Formula	Symmetry	System	Functional	Result	experimental value
C3Hf2Ta	P-3m1, #164	-	r²SCAN	lowest zone-center optical phonon frequency (negative if imaginary) 99.40 cm^-1	-
AlLuO6W	P312, #149	-	HSE	volume 11 Å^3/atom	-
marcasite-type ruthenium diarsenide	Pnnm, #58	-2.25% equibiaxial strain in (100), other strain components zero	PET-OMat-S (machine-learned potential)	ΔE vs. the undeformed cell 18.76 meV/atom; average in-plane normal stress (+ tensile, − compressive) -8.174 GPa	-
C5Mo4Re	P-6m2, #187	-	time-dependent LDA	main peak position of the TDDFT energy-loss function 27.9 eV	-
CaCu2	I4/mmm, #139	-	GGA-PBEsol	near-Fermi-level density of states (DOS, window half-width ≈ 0.2 eV) 0.428 states/eV per atom; avg. Fermi velocity vF 5.623 10⁵ m/s; G_VRH 27.32 GPa; E_Hill 71.60 GPa; C11 85.28 GPa; C12 65.73 GPa	-
GaGeSn8	P1, #1	-	PBEsol, Reuss's bound at 300 K	PBEsol Reuss bulk modulus KR at 300 K 42.7 GPa	-
argyrodite ClLi6O5P	-	-	r2SCAN+rVV10	formation energy -2.4 eV/atom	-
LiNa5O2S	P4/mmm, #123	-	r2SCANh	calculated smallest direct gap 2.68 eV; crystallographic density Dx 1.89 g/cm^3; energy relative to the most stable decomposition products 51 meV/atom	-
Ru2Ir	P-3m1	-	GGA-PBEsol	C13 164.0 GPa; C33 746.9 GPa; C44 208.8 GPa; ν_VRH 0.231; aggregate compressional wave velocity VP 6.483 km/s; transverse sound velocity vt of the polycrystalline aggregate 3.836 km/s	-
niobium pentoxide	I4/mmm, #139	-	GGA-PBE	calculated direct band gap 1.038 eV	Nb2O5 (orthorhombic T-phase, Pbam): band gap = 3.42 eV (powder, UV-vis spectroscopy)
F30Hf5MgV4	R-3, #148	-	r2SCAN+U	crystallographic density Dx 4.45 g/cm^3; energy relative to the most stable decomposition products 0 meV/atom	-
BiSiTe4Tl	I222, #23	-	r²SCAN	volume 38 Å^3/atom	-
molybdenum phosphide	P6_3/mmc, #194	-	GGA-PBEsol	volume 14 Å^3/atom	MoP (P-6m2): volume = 14.35 Å³/atom (diffraction)
niccolite (nickel arsenide)	-	-	GGA-PBEsol	near-Fermi-level density of states (DOS, window half-width ≈ 0.2 eV) 0.555 states/eV per atom; avg. Fermi velocity vF 5.843 10⁵ m/s; G_VRH 53.54 GPa; E_Hill 144.0 GPa; C11 214.7 GPa; C12 133.5 GPa	-
CrO7OsSr3	I4mm, #107	-	r²SCAN	volume 13 Å^3/atom	-
H5Na2Rh	Fmm2, #42	-	r²SCAN	crystallographic density Dx 2.68 g/cm^3; cohesion energy 2.62 eV/atom	-